Computed values

| Compound | Symmetry | System | Theory | Remark | Result | lab value |
|---|---|---|---|---|---|---|
| Pd(111) on an YAlO3(100) substrate | - | - | r²SCAN+rVV10 with HSE06 band edges | - | electron barrier 3.87 eV | - |
| As2Ga5SbSe3 | Pmm2, no. 25 | - | HSE06 | - | elastic Debye temperature 259.2 K | - |
| Sr2RuNbO6 | Fm-3m | - | PBEsol | - | magnetic moment 0.09 μB/atom | - |
| BaLa2Ru | Pmmn, no. 59 | - | r2SCAN | - | density 5.53 g/cm³ | - |
| IrReRu2Si6 | Pbcn, no. 60 | - | r2SCAN | - | formation energy -0.50 eV/atom | - |
| La2PdSi3Zn4 | P-4m2, no. 115 | - | r2SCAN | - | mean Bader charge (La) 1.51 e; mean Bader charge (Pd) -0.81 e; mean Bader charge (Zn) 0.00 e; mean Bader charge (Si) -0.74 e | - |
| R-3m Cs2O(0001)/P-3m1 CaZn2As2(0001) | - | - | r²SCAN+rVV10 with HSE06 band edges | - | valence offset (film less substrate) 0.518 eV; conduction offset (film less substrate) 1.57 eV | - |
| Ca5TiSn4(BO3)10 | P-1 | - | r2SCAN | - | bulk modulus 129 GPa | - |
| F4KMn | P2_1/c, no. 14 | - | r²SCAN+U | - | electron effective mass 11.00 m_e | - |
| GaY6Zn2 | Immm, no. 71 | - | r2SCAN | - | plasma frequency 1.68 eV; rms Fermi velocity 1.95 ×10⁵ m/s; resistivity times mean free path 37.4 ×10⁻¹⁶ Ω m²; lowest plasma frequency 1.41 eV; highest plasma frequency 1.80 eV; resistivity times mean free path along best axis 33.3 ×10⁻¹⁶ Ω m² | - |
| ILiO3 | P6_3, no. 173 | -0.8% equibiaxial strain in (0001) | PET-OMAD-S+D3(BJ) (machine-learned potential) | - | lowest optical phonon at the zone centre (negative if imaginary) 153.9 cm⁻¹; mean lattice thermal conductivity at 300 K 3.824 W/(m K); lattice thermal conductivity across the c axis at 300 K 3.427 W/(m K); lattice thermal conductivity along the c axis at 300 K 4.617 W/(m K); mean lattice thermal conductivity at 300 K with a single isotope of each element 3.830 W/(m K) | unstrained ILiO3 (P63): thermal conductivity = 0.65 W/(m K) (along c, 298 K); unstrained ILiO3 (α, P63): thermal conductivity = 1.27 W/(m K) (single crystal, in the basal plane) |
| CoMn2Pt8 | C2/m, no. 12 | - | r2SCAN | - | nearest neighbours (Mn–Pt) 2.69 Å; nearest neighbours (Co–Pt) 2.70 Å; nearest neighbours (Pt–Pt) 2.71 Å | - |
| SrAlInSnO6 | R3 | - | PBEsol | - | static dielectric constant 12.5 | - |
| CaMg2Ni9 (10-11) surface | R-3m, no. 166 | top layer half a layer of Ca, then Ni | r2SCAN | - | tensile surface stress averaged over directions 1.5 N/m | - |
| AlHf4Ni (101) surface | P4/mcc, no. 124 | 4.1-Å-thick slab | PET-OMat-S (machine-learned potential) | - | surface energy 1.76 J/m2 | - |
| BaBi2O6 (10-11) surface | P-31m, no. 162 | top layer O, then O and Bi, from the bulk band edges | r2SCAN | - | surface electron affinity 5.58 eV | - |
| As2CaS4 | P1, no. 1 | - | HSE06 | - | electronic permittivity 6.76; refractive index 2.60; birefringence 0.593; reflectance below the gap 0.197; electronic polarisability 25.8 Å³ per formula unit | - |
| anatase-type O2Zr | - | - | PBEsol | - | volume 14.2 Å³/atom | O2Zr (P21/c): volume = 11.73 Å³/atom (298 K, diffraction) |
| Br3FeRb | P-1, no. 2 | - | HSE06 | - | calculated least direct gap 3.90 eV | - |
| Fe5Nb2Zr | R3m, no. 160 | double counting: fixed, bands: pbesol, kelvin: 300 | PBEsol+DMFT at 300 K with a fixed double counting, paramagnetic | - | paramagnet's gap by DMFT 0.0 eV; mass enhancement by DMFT 2.22; electronic heat capacity coefficient γ by DMFT, per formula unit 79.5 mJ/(mol K²); paramagnet's largest lasting local moment along one axis by DMFT 0.71 μB; largest instantaneous local moment along one axis by DMFT 2.04 μB | - |
| Al- or Ga-site Be at the Al0.5Ga0.5As-on-GaAs(001) interface | - | impurity sheet density 1.56×10¹⁴ cm⁻² | r2SCAN | - | energy relative to the main interface site (in place of Ga, in the interior of Al0.5Ga0.5As) 0.17 eV; energy relative to the main interface site (in place of Al, in the interior of Al0.5Ga0.5As) 0.16 eV | - |
| Ra2CuO2Br | R-3m | - | r²SCAN+rVV10 | - | energy above hull 0.0 meV/atom; cohesive energy 4.60 eV/atom; density 6.24 g/cm³; formation energy with spin-orbit coupling -2.157 eV/atom | - |
| Ba2LaFe3O9 | P-3m1 | (10-11) surface, ending in Ba over O, from the bulk band edges | r2SCAN | - | surface electron affinity 3.87 eV | - |
| Ni2Pt5Zn | Pbam, no. 55 | - | r2SCAN | - | plasma frequency 3.81 eV; rms Fermi velocity 3.26 ×10⁵ m/s; resistivity times mean free path 13.5 ×10⁻¹⁶ Ω m²; lowest plasma frequency 3.40 eV; highest plasma frequency 4.28 eV; resistivity times mean free path along best axis 11.4 ×10⁻¹⁶ Ω m² | - |
| Dy4Ni13C4 | Cmmm | - | r2SCAN | - | states at the Fermi level per eV per atom of its element (Dy 5d) 0.25; states at the Fermi level per eV per atom of its element (Ni 3d) 0.52; states at the Fermi level per eV per atom of its element (C 2p) 0.24 | - |
| BeP2N4 | R-3 | - | r²SCAN shifted to the HSE06 gap | - | refractive index at 589 nm (across c) 2.03; refractive index at 589 nm (along c) 2.05 | - |
| Al2SiO5 | Cmcm | - | r2SCAN | - | lowest optical phonon at the zone centre (negative if imaginary) 154.0 cm⁻¹; mean electronic relative permittivity 2.947; long-wavelength refractive index (mean over directions) 1.717 | Al2SiO5 (orthorhombic): refractive index = 1.66 (at 589 nm) |
| 2H-WS2 | P63/mmc | Ta on W's site next to a vacancy of W | HSE06 | - | binding energy (positive if they attract) (Ta_W(-1) + v_W(0) → Ta_W–v_W(-1)) 0.30 eV; binding energy (positive if they attract) (Ta_W(-1) + v_W(-1) → Ta_W–v_W(-2)) -0.14 eV | - |
| CuNi2SbO6 | R3 | - | r²SCAN+U shifted to the HSE06 gap | - | calculated onset above band gap 0.03 eV; onset of direct absorption at 10 per μm 1.66 eV; direct absorption at 589 nm 61 per μm; efficiency of an ideal solar cell 0.5 μm thick by direct absorption 29.5 % | - |
| MgMnRu2C | P4/mmm | - | r2SCAN | - | bulk modulus 185 GPa | - |
| AgS2Sc | P-3m1, no. 164 | strontium substituting for silver, Δμ at the growth limit of lowest defect ΔHf | r²SCAN with HSE06 band edges | further charges may be stable | formation energy with Fermi level in mid gap 1.04 eV | - |
| Al2Au4Sc3 | C2/m, no. 12 | - | r2SCAN | - | reflectance (450 nm) 45 %; reflectance (550 nm) 51 %; reflectance (633 nm) 54 %; reflectance (650 nm) 54 % | - |